Computed values

| formula | symmetry | case | experimental value | functional | result |
|---|---|---|---|---|---|
| La3Mg7Pt4 | C2/m | - | - | r²SCAN | bulk modulus B_0 69 GPa |
| Ni7GaAs2Te2 | I4/mmm | - | - | r²SCAN | shortest Ni–As distance 2.30 Å; shortest Ni–Ga distance 2.50 Å; Ni–Ni nearest-neighbor distance 2.50 Å; shortest Ni–Te distance 2.57 Å |
| C2 N2 Nb1 Zr3 | No. 166 | - | - | r²SCAN | DOS(E_F) 0.30 per eV per atom |
| Ac1 Al1 O6 W1 | No. 163 | - | - | r²SCAN | E_form -3.09 eV atom⁻¹ |
| Fe2 Sc7 Te2 | No. 44 | - | - | r²SCAN | average volume per atom 21.9 Å3/atom |
| Ca3 N1 P1 | No. 62 | - | Ca3 N1 P1 (Pm-3m): volume = 21.16 Å³/atom (diffraction) | r²SCAN | average volume per atom 20.9 Å3/atom |
| O17 Sc4 Si5 Sr1 | No. 11 | T/K = 600 | - | r²SCAN | frequency below which phonons contribute 50% of κ_L in 100 nm grains 75 cm-1; frequency below which phonons contribute 90% of κ_L in 100 nm grains 377 cm-1 |
| N2 Sc7 Sn3 | No. 65 | - | - | r²SCAN | calculated band gap 0.00 eV |
| Ca3 In1 P3 | No. 62 | - | - | r²SCAN | rms atomic displacement of calcium per Cartesian direction at 0 K 0.054 Å; rms atomic displacement of indium per Cartesian direction at 0 K 0.039 Å; rms atomic displacement of phosphorus per Cartesian direction at 0 K 0.053 Å |
| Ti2RuPtGa2 | P-6m2 | - | - | r²SCAN | ρλ product along [001] 9.114 10⁻¹⁶ Ω m² |
| B2 Nb1 Zr1 | No. 38 | - | - | r²SCAN | single-crystal elastic constant C11 481 GPa; single-crystal elastic constant C12 115 GPa; single-crystal elastic constant C13 122 GPa; single-crystal elastic constant C22 428 GPa; single-crystal elastic constant C23 130 GPa; single-crystal elastic constant C33 342 GPa |
| CdZnTe2 | Cm | at 300 K | - | r2SCAN+rVV10 | median mean free path Λ of thermal energy carriers 78 nm; median velocity of the phonons responsible for heat conduction 1.6 km s⁻¹; median lifetime of the phonons responsible for heat conduction 50 ps |
| Cu2SnS3 | Imm2 | +2% biaxial strain in the (001) plane, other dimensions held | - | MACE-MPA-0 (machine-learned potential) | lowest ω_opt(Γ) (< 0 if imaginary) 70.69 cm-1 |
| Cr1 Ho1 O4 | No. 98 | - | - | r2SCAN+U shifted to the HSE06 gap | index of refraction at 589 nm for light polarized perpendicular to the c-axis 2.47; RI at 589 nm (along c) 2.62 |
| U2NpZrN4 | P2/m | - | - | r²SCAN | calculated band gap 0.00 eV |
| Cl8 In2 Tl1 U1 | No. 10 | - | - | r2SCAN+rVV10 | convex hull distance ΔE_hull 149 meV atom⁻¹; cohesive energy 3.52 eV atom⁻¹; calculated density 4.16 g/cm^3; spin-orbit-corrected formation energy per atom -1.500 eV atom⁻¹ |